MnTiCl6 in P-31m / r2SCAN+U+rVV10 / calculated Eg: 1.73 eV
Mg6NiPtPd4 in I4/mmm, +0.8% uniaxial strain along [001] / DFT-r2SCAN / volume per atom: 15.4 A^3/atom
film of crystalline Hf3TaN4 on amorphous HfO2 / r2SCAN with HSE06 band edges (remark: a learned potential made the glass; doubtful) / p-type barrier height: 3.511 eV
V2NaO4 in C2/c / DFT-r2SCAN / volume per atom: 11.7 A^3/atom; vs measured: volume 11.58 Å³/atom (293 K, diffraction)
hexagonal MoS2 (0001) with an orthorhombic Al4CO4 (010) overlayer / r2SCAN+rVV10 / work of interfacial separation: 0.25 J m⁻² / closest atomic contact across the interface: 2.94 angstrom / interfacial dipole shift: -0.21 eV
HfZr5Rh6 in C2/m / DFT-r2SCAN / ε″ (interband, 3 eV): 16 / ε″ (interband, 5 eV): 15
NbLi8O6 in P-1 / DFT-r2SCAN / maximum spin moment within an atomic sphere: 0.45 Bohr magnetons
CrB-type vanadium monoboride (111) surface / DFT-r2SCAN / surface energy: 3.50 J m⁻²
Al2InScN4 in I-4 / PET-OMAD-S (machine-learned potential) / E_form: -1.14 eV per atom
MnRb4Cl6 in R-3c / r2SCAN+U+rVV10 (remark: the magnetic order is undecided) / largest atomic magnetic moment: 4.52 Bohr magnetons / magnetization: 0.00 T / energy of the lowest non-ferromagnetic order relative to the ferromagnetic state: 0.0 meV per magnetic atom
TcC3O3Cl in I-43m / r2SCAN with spin–orbit coupling / SOC-induced valence-band spin splitting: 0.00 meV / ΔSO (conduction band): 0.024 eV / energy separation of the spin-split conduction bands: 0.00 meV
rock-salt lanthanum monoantimonide in Fm-3m / HSE06 with spin–orbit coupling / Seebeck coefficient at zero doping and T = 300 K: -11 μV K⁻¹ / Seebeck coefficient at zero doping and T = 600 K: -20 μV K⁻¹ / Seebeck coefficient at zero doping and T = 900 K: -25 μV K⁻¹
FrCl5 in C2/m / r2SCAN+rVV10 / EFG Vzz (Fr): 4.95 ×10²¹ V/m² / electric field gradient asymmetry η at the francium nucleus: 0.20
Sn3CuAg4Se8 in C2/m / DFT-r2SCAN / average QTAIM charge of Ag: 0.39 e / average QTAIM charge of Cu: 0.56 e / average QTAIM charge of Sn: 1.14 e / average QTAIM charge of Se: -0.69 e
La3SnC in P-1 / DFT-r2SCAN / average QTAIM charge of La: 1.07 e / average QTAIM charge of Sn: -1.88 e / average QTAIM charge of C: -1.33 e
Ga4Ir2Sc in R-3m / DFT-r2SCAN / plasma frequency: 5.73 eV / rms Fermi velocity ⟨v_F²⟩^(1/2): 6.94 ×10⁵ m/s / resistivity–mean free path product (ρλ): 10.9 ×10⁻¹⁶ Ω m² / lowest Drude plasma frequency: 3.90 eV / highest plasma frequency ωp in any direction: 6.46 eV / resistivity–mean free path product along the best axis: 8.76 ×10⁻¹⁶ Ω m²
LaRhPN in P4/nmm / DFT-r2SCAN / D(EF): 0.42 per eV per atom
Au2Cs3I in Immm / DFT-HSE06 / density ρ: 4.633 g/cc / nearest-neighbor distance averaged over all atoms: 3.754 angstrom / unit-cell edge length a: 5.363 angstrom / b lattice parameter: 7.628 angstrom / cell parameter along the c axis: 16.11 angstrom / ⟨dNN⟩ (I site, 6-fold coordination): 3.854 angstrom
C3H9Br2ISe in C2/c / BEEF-vdW (remark: doubtful) / harmonic average of the effective mass of holes over crystal directions: 4.119 m_e
NbMo in C2/m / DFT-PBEsol / volume per atom: 16.3 A^3/atom
Na3AgF6 in P21/c / DFT-r2SCAN / mean Na Bader volume: 8.2 Å³ / mean Ag Bader volume: 12.4 Å³ / mean F Bader volume: 15.6 Å³
RuCa3O6 in P2_1/c / DFT-r2SCAN / magnetization: 0.18 T / electron spin polarisation at εF: 100 %
InBiTe in Pnma / r2SCAN shifted to the HSE06 gap with spin–orbit coupling / refractive index at 589 nm for light polarized along a: 5.01 / refractive index for 589 nm light polarised parallel to the b-axis: 3.83 / nc(589 nm): 4.14
BiAtCl2 in C2/m / r2SCAN+rVV10 / electron effective mass at 11° from the normal to the bc plane: 0.39 m_e / electron effective mass along [010]: 0.46 m_e / effective mass mn* for electrons 11° away from the c axis: 1.5 m_e